{"formula": "LaY2Rh9", "sg": "R-3m, #166", "xc": "DFT-r2SCAN", "bare plasma frequency ωpl [eV]": 3.76, "r.m.s. Fermi speed [×10⁵ m/s]": 3.23, "ρλ [×10⁻¹⁶ Ω m²]": 12.1, "lowest free-carrier plasma energy [eV]": 3.18, "max. plasma freq. [eV]": 4.02, "ρλ product along the best axis [×10⁻¹⁶ Ω m²]": 11.2}
{"formula": "tetragonal CdSiAs2(110) covered by cubic SrTl(110)", "xc": "r²SCAN+rVV10", "remark": "this method failed a lab check: work of separation", "W_sep [J m-2]": 1.30}
{"formula": "Ag2RuO2F4", "sg": "C2/m, #12", "xc": "r²SCAN and r²SCAN+rVV10", "remark": "has imaginary modes", "ε_inf": 5.78, "n": 2.40, "linear birefringence": 1.199, "below-bandgap Fresnel reflectance": 0.170, "αe [Å³ per formula unit]": 18.0, "frequency of the highest polar LO mode [1/cm]": 854}
{"formula": "NaCl-type CdS", "xc": "r²SCAN+rVV10", "crystal density [g/cm3]": 6.00, "formation energy ΔEcp relative to the most competing phases [meV per atom]": 38, "cohesive energy [eV per atom]": 2.95, "lab value": "CdS (P63mc): cohesive energy = 2.84 eV per atom (heats of formation); CdS (hexagonal, P63mc): density = 4.82 g/cm³ (298 K)"}
{"formula": "Al4TiO8", "sg": "C2/m", "case": "Al vacancy, site 4i at 0.46 0 0.29", "xc": "DFT-HSE06", "(2-/3-) charge transition level above the VBM [eV]": 1.41, "(2-/3-) charge transition level below the CBM [eV]": 2.76}
{"formula": "amorphous germanium-tellurium-sulfur (36 at.% Ge, 14 at.% Te and 50 at.% S)", "xc": "DFT-r2SCAN", "remark": "a learned potential made the glass", "εs": 10.0}
{"formula": "ordered LiAl0.75Ga0.25Se2", "sg": "I-4m2, #119", "xc": "DFT-PBEsol", "remark": "doubtful", "reciprocal of the direction-averaged inverse hole effective mass [m_0]": 0.999}
{"formula": "PtHg8", "sg": "I4/mmm, #139", "xc": "DFT-r2SCAN", "volume per atom [Å³ per atom]": 22.5}
{"formula": "C7H8ClNOZn", "sg": "P212121, #19", "xc": "r²SCAN+rVV10", "electron effective mass mn* (density of states) [m_0]": 3.5, "effective density of states at the conduction band edge at 300 K [cm^-3]": 1.6e+20, "gap to the next-higher conduction band [eV]": 0.00, "hole effective mass mp* [m_0]": 21, "density of states effective mass of holes [m_0]": 14, "effective density of states at the valence band edge at 300 K [cm^-3]": 1.4e+21}
{"formula": "C15H10O2", "sg": "P-1, #2", "case": "at 3 GPa", "xc": "r²SCAN+D3(BJ)", "remark": "doubtful", "conduction-band effective mass [m_0]": 1.47}
{"formula": "Mg2GeO4", "sg": "Pnma", "case": "Cl on O's site, site 8d at 0.16 0.52 0.27", "xc": "r²SCAN with HSE06 band edges", "ZPL for capture of a valence-band hole (initial charge state -1) [eV]": 4.39}
{"formula": "MgMo2O7", "sg": "P21/c, #14", "case": "(001) surface plane, O-terminated, with half a plane of O and Mo beneath, from the bulk band edges", "xc": "DFT-r2SCAN", "E_vac − E_VBM [eV]": 9.24}
{"formula": "CaSnC2O6", "sg": "R-3", "case": "+1.5% biaxial strain in the (0001) plane", "xc": "DFT (LDA)", "calculated smallest valence-to-conduction band gap at the same k-point [eV]": 3.589}
{"formula": "CsCuO2", "sg": "R-3, #148", "xc": "r²SCAN+U", "volume per atom [Å³ per atom]": 19.6, "lab value": "CsCuO2 (Cmcm): volume = 21.59 Å³/atom (diffraction)"}
{"formula": "K2TlTiBr6", "sg": "P-1, #2", "xc": "DFT-HSE06", "magnitude of the largest Ti magnetic moment within atomic spheres [μ_B]": 0.87}
{"formula": "La2AlSe5", "sg": "Cm, #8", "xc": "r²SCAN+rVV10", "net magnetization [μB per atom]": 0.00}
{"formula": "Sr5Cr3O12Cl", "sg": "P63, #173", "xc": "r²SCAN+U", "Vzz(Cr) [×10²¹ V/m²]": -7.98, "EFG asymmetry parameter η at the Cr site": 0.96, "magnitude of the Cr quadrupole coupling constant [MHz]": 28.9, "highest Cr NQR frequency [MHz]": 16.5, "Vzz(Cl) [×10²¹ V/m²]": 2.75, "EFG asymmetry parameter η at the Cl site": 0.00}
{"formula": "PtGaGe", "sg": "Pnma, #62", "xc": "DFT-r2SCAN", "ωp,mid/ωp,max (principal values)": 0.90, "solar absorptance of a flat surface [%]": 31, "daylight transmittance at a film thickness of 10 nm [%]": 22, "localized surface plasmon resonance quality factor −ε1/ε2 at 633 nm": 0.52, "reflectivity at 633 nm [%]": 66, "variation of reflectance R with polarisation at 633 nm [points]": 19}
{"formula": "Cs2U2NpSe6", "sg": "C2/m, #12", "xc": "r²SCAN+rVV10", "calculated smallest direct band-gap energy Eg,dir [eV]": 0.11, "calculated band gap with SOC [eV]": 0.00}
{"formula": "Cmme Pb2OClF(010) on C2/m Sb2AsS2(20-1)", "xc": "r²SCAN+rVV10 with HSE06 band edges", "valence-band edge of Pb2OClF above that of Sb2AsS2 [eV]": -2.71, "conduction-band edge of Pb2OClF above that of Sb2AsS2 [eV]": 0.02}
{"formula": "CuMnHfS4", "sg": "Imma, #74", "case": "at 300 K", "xc": "DFT-r2SCAN", "cubic-to-harmonic force ratio in percent at classical thermal displacements": 21, "percentage contribution of four-phonon processes to the scattering of heat-carrying phonons": 11, "coherence contribution to lattice thermal conductivity in percent": 6}
{"formula": "PtTe2F", "sg": "C2/m, #12", "xc": "r²SCAN shifted to the HSE06 gap+SOC", "calculated offset of the absorption onset above the band gap [eV]": 0.11, "direct-transition absorption onset at α = 10 × 10⁴ cm⁻¹ [eV]": 1.06, "589 nm absorption coefficient due to k-conserving transitions [per μm]": 43, "ideal solar cell efficiency for a 0.5 μm thick absorber with direct absorption only [%]": 11.6}
{"formula": "SrPtGa2Si", "sg": "I4mm, #107", "xc": "r²SCAN+rVV10", "DOS near EF (about ±0.2 eV) [states/eV per atom]": 0.382}
{"formula": "GdZnTl", "sg": "P63/mmc, #194", "xc": "DFT-r2SCAN", "magnitude of the Zn quadrupole coupling constant [MHz]": 13.9, "highest Zn NQR frequency [MHz]": 4.16, "Vzz(Tl) [×10²¹ V/m²]": 19.6, "EFG asymmetry parameter η at the Tl site": 0.00}